Computed values

Crystal & Space group & System & Functional & Result & lab value \\
\hline
Pt2Al3 & P-3m1 & +1.5% biaxial strain in the (0001) plane & GGA-PBE & DOS within ~0.2 eV of E$_F$ 0.180 states/eV per atom & - \\
BN & P-6m2 & sheet, 3 layers & rev-vdW-DF2 & cleavage energy 0.38 J m-2 & - \\
MnSeO$_3$ (manganese(II) selenite) & Pnma, #62 & - & r²SCAN & largest altermagnetic band splitting 0.04 eV; average AM spin splitting 0.009 eV; stabilization energy of the best altermagnetic state over the best non-altermagnetic state 4.5 meV per magnetic atom & - \\
rock-salt NbC & Fm-3m & - & GGA-PBE & average volume per atom 11.3 Å3/atom & volume 11.16 Å³/atom (diffraction) \\
ScRbSe$_4$ & P4/nbm, #125 & - & HSE & calculated bandgap energy 0.92 eV & - \\
TiAgPt2 & P-6m2 & - & GGA-PBEsol & ΔH$_f$ -0.43 eV/atom & - \\
Cd$_2$LiCsS$_3$ & Pmm2, #25 & - & HSE & ΔH$_f$ -0.99 eV/atom & - \\
CuLiTe & P6$_3$mc, #186 & - & r²SCAN+rVV10 & mass per unit volume 5.92 g/cm³; energy relative to competing phases 34 meV atom⁻¹; cohesion energy 3.34 eV/atom & - \\
AlBNP & P3m1, #156 & -1.5% uniaxial strain along [1-100] & GGA-PBEsol & mean transverse normal strain 0.259 % & - \\
In$_2$RuLi & Fm$\bar{3}$m, #225 & - & r²SCAN & ΔH$_f$ -0.21 eV/atom & - \\
PtSnS$_2$SeTe & Pm, #6 & 1 + 1 superlattice & LAK & calculated bandgap energy 0.34 eV & - \\
Zn$_2$Ir$_4$CaAs$_2$ & I4/mmm, #139 & - & r²SCAN & mass per unit volume 12.50 g/cm³; cohesion energy 4.84 eV/atom; DOS at the Fermi level 0.255 per eV per atom & - \\